DFT results

| crystal | symmetry | functional | result | measured |
|---|---|---|---|---|
| RaMn2O3 | Immm | HSE06 | calculated bandgap energy 2.52 eV | - |
| Cu2Ag5 | I4/mmm | r²SCAN | avg. Im ε_inter for λ from 800 to 2500 nm 5.3 | - |
| CsIrP | P4/nmm | r²SCAN | calculated bandgap energy 0.00 eV | - |
| LiAg2Al | Fm-3m | WC | cell volume per atom 15.4 Å3/atom | volume = 15.74 Å³/atom (diffraction) |
| Pt4Ag | R-3m | r²SCAN | cell volume per atom 15.6 Å3/atom | - |
| Zr3Ni8Al | R3m | r²SCAN | ρλ figure of merit along the worst transport axis 17.5 ×10⁻¹⁶ Ω m²; spin polarization of the current 21 % | - |
| CaCrH6 | R-3 | PBEsol | total magnetic moment per atom 0.30 μB per atom | - |
| Na6Si3OS8 | P21/c | BEEF-vdW | formation enthalpy -1.24 eV atom⁻¹ | - |